Calculated properties

K3NaFe2O8 (P-3m1) by r2SCAN → a 5.771 Å, unit cell dimension c 7.482 Å [expt.: a = 5.827, c = 7.542 Å (glaserite type, powder X-ray diffraction)]
tetragonal Ni3Pd3GeSi5 (P4mm), uniaxial [110] strain of -1.2% by r2SCAN → a 3.256 Å, unit cell dimension c 14.71 Å, theoretical density 7.544 g/cc, avg. NN distance rNN 2.360 Å, shortest Ni nearest-neighbour distance 2.273 Å, longest Ni bond length in the first coordination shell 2.848 Å
trigonal Sn3TaSSe7 (P3m1), bromine-on-sulfur substitution, 1 of 4 replaced by r2SCAN+D3(BJ) → a 3.735 Å, unit cell dimension c 24.92 Å, mean dopant–neighbour distance over the 3 closest atoms 2.871 Å, relative variation of the volume per atom 1.275 %
rock-salt NaF (Fm-3m) by r2SCAN → a 4.578 Å [expt.: a = 4.628 Å (halite structure)]
orthorhombic Cs2Te3 (Cmc2_1), uniaxial [100] strain of -1% by r2SCAN → a 8.622 Å, b lattice parameter 12.40 Å, unit cell dimension c 8.768 Å, theoretical density 4.597 g/cc, avg. NN distance rNN 3.222 Å, shortest Cs nearest-neighbour distance 3.845 Å
tetragonal AuRb3I2 (I4/mmm) by r2SCAN → a 5.153 Å, unit cell dimension c 21.78 Å, theoretical density 4.061 g/cc, avg. NN distance rNN 3.587 Å
cubic RhMoNbTa (F-43m) by r2SCAN → a 6.381 Å
orthorhombic FeBiBa2S5 (Pnma) by r2SCAN+D3 → a 12.109 Å, b lattice parameter 8.882 Å, unit cell dimension c 8.856 Å [expt.: a = 12.121, b = 8.913, c = 8.837 Å (293 K, diffraction, on the paper's own axes)]
rhombohedral In2Mg3O6 (R3m) by r2SCAN → a 3.428 Å, unit cell dimension c 41.32 Å
TbInO3 (P63cm) by r2SCAN+D3 → a 6.294 Å, unit cell dimension c 12.253 Å [expt.: a = 6.319, c = 12.295 Å (hexagonal YMnO3 type)]
orthorhombic Pd4Sr2GeAs3 (C222) by r2SCAN → a 6.232 Å, b lattice parameter 6.235 Å, unit cell dimension c 10.23 Å
rhombohedral VTiZr2N4 (R3m) by r2SCAN → a 3.114 Å, unit cell dimension c 30.16 Å, theoretical density 6.635 g/cc, avg. NN distance rNN 2.176 Å, shortest interatomic distance 2.122 Å
B2 FeCo by r2SCAN → a 2.838 Å, theoretical density 8.339 g/cc, avg. NN distance rNN 2.458 Å, shortest Fe nearest-neighbour distance 2.458 Å, longest Fe bond length in the first coordination shell 2.458 Å [expt.: a = 2.856 Å (wairauite), density 8.2 g/cm³ (wairauite)]
2H-GaP, nickel-on-gallium substitution, 1 of 18 replaced by r2SCAN → a 3.829 Å, unit cell dimension c 6.309 Å, mean dopant–neighbour distance over the 4 closest atoms 2.237 Å, relative variation of the volume per atom -1.157 %
trigonal ordered W0.5Mo0.5SiC2 (P3m1), uniaxial [0001] strain of +1% by r2SCAN → a 3.092 Å, unit cell dimension c 11.14 Å, theoretical density 6.909 g/cc, avg. NN distance rNN 1.927 Å, shortest C nearest-neighbour distance 1.885 Å, longest C bond length in the first coordination shell 2.130 Å
L12 LuPt3 (Pm-3m) by rev-vdW-DF2 → a 4.059 Å [expt.: a = 4.027 Å (diffraction)]
trigonal Mg2SiO4 (P-3m1), +1% equibiaxial strain in (0001) by r2SCAN → a 5.984 Å, unit cell dimension c 4.757 Å, theoretical density 3.167 g/cc, avg. NN distance rNN 1.772 Å, shortest Si nearest-neighbour distance 1.616 Å, longest Si bond length in the first coordination shell 1.658 Å [expt.: unstrained Mg2SiO4 (forsterite, Pnma): density 3.27 g/cm³ (printed as specific gravity)]
WIr5Al4 (P4/mmm) by r2SCAN → a 2.922 Å, unit cell dimension c 16.01 Å, theoretical density 15.21 g/cc, avg. NN distance rNN 2.593 Å, shortest interatomic distance 2.562 Å
tetragonal ordered Mo0.5W0.5Si2 (P4/nmm), +1% equibiaxial strain in (001) by r2SCAN → a 3.241 Å, unit cell dimension c 15.57 Å, theoretical density 7.961 g/cc, avg. NN distance rNN 2.579 Å, shortest Mo nearest-neighbour distance 2.606 Å, longest Mo bond length in the first coordination shell 2.626 Å
cubic ordered CsCl0.75Br0.25 (Pm-3m), sulfur-on-bromine substitution, 1 of 4 replaced by r2SCAN → a 7.079 Å, mean dopant–neighbour distance over the 6 closest atoms 3.506 Å, relative variation of the volume per atom -0.571 %
rutile NiF2 (P42/mnm) by LAK → a 4.684 Å, unit cell dimension c 3.104 Å [expt.: a = 4.651, c = 3.084 Å (tetragonal)]
rhombohedral HgCd5SSe5 (R3), phosphorus-on-selenium substitution (site 2 of 3), 1 of 20 replaced by r2SCAN → a 7.451 Å, unit cell dimension c 21.11 Å, mean dopant–neighbour distance over the 4 closest atoms 2.497 Å, relative variation of the volume per atom -0.562 %
trigonal RhFeBaO6 (P312) by PBEsol (remark: doubtful) → a 5.074 Å, unit cell dimension c 5.545 Å, theoretical density 5.267 g/cc, avg. NN distance rNN 1.931 Å, shortest O nearest-neighbour distance 1.831 Å, longest O bond length in the first coordination shell 1.928 Å
orthorhombic MnPt3Fe4 (Pmmm) by PBEsol → a 3.666 Å, b lattice parameter 3.776 Å, unit cell dimension c 7.597 Å, theoretical density 13.63 g/cc, avg. NN distance rNN 2.616 Å